Values from experiment

| compound | conventional cell volume [Å³], measured |
|---|---|
| Ce3Pd4Si4 (Immm, 22 atoms per cell, single crystal, single-crystal X-ray diffraction) | 436.1 |
| NdBiS2O (P4/nmm, 10 atoms per cell, powder) | 214.8 |
| Sr3Fe2Cl2O5 (I4/mmm, Z = 2, powder XRD) | 370.8 |
| PtSc (CsCl type, Pm-3m, 2 atoms per cell) | 34.9 |
| SrCu9Ge4 (I4/mcm, 56 atoms per cell, diffraction) | 815.1 |
| Cs2GeF6 (Fm-3m, 36 atoms per cell, 299 K, powder X-ray diffractometer) | 734.1 |
| DyNiGe2 (Immm, 32 atoms per cell, 293 K, diffraction) | 583.2 |
| VO2 (P42/mnm, 6 atoms per cell, diffraction) | 58.6 |